Compound; Space group; Case; measured; Theory; Remark; Result
Pd12 Sb3 Ti1; P4/mmm, no. 123; -; -; r2SCAN meta-GGA; -; "unscreened plasma energy of free electrons 3.06 eV; least unscreened plasma energy over polarisations 2.41 eV; plasmonic quality −ε1/ε2 at 633 nm 0.11; sunlight absorbed by an opaque piece 38 %; daylight through a 10 nm film 16 %; width of hyperbolic range 0.00 eV"
Ca1 Nb1 O6 W1; Pc, no. 7; -; -; r2SCAN+U; -; formation energy -2.78 eV per atom
a-(SiO₂)₀.₆₉(ZnO)₀.₃₁; -; -; -; r2SCAN+rVV10; "a learned potential made the glass; this method failed its lab check; its conductivities tend to be low"; Allen-Feldman thermal conductivity (600 K) 0.855 W/(m K)
Ce2 Li3 Mn1 S6; C2/m, no. 12; -; -; r2SCAN meta-GGA; -; "field gradient Vzz (Mn) 0.53 ×10²¹ V/m²; field gradient's asymmetry (Mn) 0.07; quadrupole coupling size (Mn) 4.26 MHz; highest NQR line (Mn) 1.28 MHz"
SrBiFeTiO6; R3; -; -; the RPA on the spins' coupling (on r2SCAN+U's orbitals); -; lead of parallel spins by the RPA -10 meV per magnetic atom
niggliite (PtSn); -; -; formation enthalpy = -117.2 kJ/mol (298 K, direct calorimetry); RPA@r2SCAN; -; formation energy -0.62 eV per atom
AlN; R3m; +1.6% uniaxial strain along [0001]; unstrained AlN (P63mc): volume = 10.43 Å³/atom (diffraction); rSCAN; -; volume 10.5 Å³ per atom
C₈H₁₁Cl₂CuN₂; P1̄, no. 2; -; -; r2SCAN+rVV10 shifted to the HSE06 gap; -; "refractive index at 589 nm (at 44° from a) 1.64; refractive index at 589 nm (at 10° from b) 1.91; refractive index at 589 nm (at 49° from c) 1.96"